{"compound": "orthorhombic Cd1 O5 Sb2", "space_group": "Pbca, No. 61", "method": "DFT (r2SCAN)", "bulk modulus B0 [GPa]": 100}
{"compound": "monoclinic Au2 In1", "space_group": "C2/m, No. 12", "method": "MACE-MPA-0 (machine-learned potential)", "bulk modulus B0 [GPa]": 83}
{"compound": "tetragonal In2 Y3", "space_group": "P4/mbm, No. 127", "method": "DFT (r2SCAN)", "bulk modulus B0 [GPa]": 60}
{"compound": "rhombohedral Al1 In1 Sb2", "space_group": "R3m, No. 160", "method": "r²SCAN+rVV10", "bulk modulus B0 [GPa]": 51}
{"compound": "orthorhombic Ge1 Yb2", "space_group": "Pnma, No. 62", "method": "DFT (r2SCAN)", "bulk modulus B0 [GPa]": 43}
{"compound": "La4FeBi2", "space_group": "I4/mmm", "method": "r²SCAN+rVV10", "bulk modulus B0 [GPa]": 54}
{"compound": "LaYNi10", "space_group": "Pmmm", "method": "DFT (r2SCAN)", "bulk modulus B0 [GPa]": 155}
{"compound": "bütschliite K2Ca(CO3)2", "method": "DFT-LDA", "bulk modulus B0 [GPa]": 63, "measured": "bulk modulus = 46.9 GPa (single crystal, 295 K, single-crystal and powder synchrotron XRD in a diamond anvil cell)"}
{"compound": "trigonal In1 Sc1 Se2", "space_group": "P-3m1, No. 164", "system": "constrained to the ScInTe2 lattice", "method": "DFT (PBEsol)", "bulk modulus B0 [GPa]": 19}
{"compound": "Mg2Cr3TiS8", "space_group": "R-3m", "method": "DFT (r2SCAN)", "bulk modulus B0 [GPa]": 87}
{"compound": "Sc3HfBi4", "space_group": "Cmmm", "method": "r²SCAN+rVV10", "bulk modulus B0 [GPa]": 72}
{"compound": "PtBe3", "space_group": "I4/mmm", "method": "DFT (r2SCAN)", "bulk modulus B0 [GPa]": 180}
{"compound": "monoclinic Cd3 Hf2 In6 La1", "space_group": "C2/m, No. 12", "method": "DFT (PBEsol)", "bulk modulus B0 [GPa]": 78}
{"compound": "orthorhombic Se3 Ta1 Tl1", "space_group": "Pnma, No. 62", "method": "r²SCAN+rVV10", "bulk modulus B0 [GPa]": 36}
{"compound": "PrAlO3", "space_group": "R-3c", "method": "HSE06+D3", "bulk modulus B0 [GPa]": 216}
{"compound": "tetragonal In2 La9 Y1", "space_group": "P4/mmm, No. 123", "method": "DFT (r2SCAN)", "bulk modulus B0 [GPa]": 32}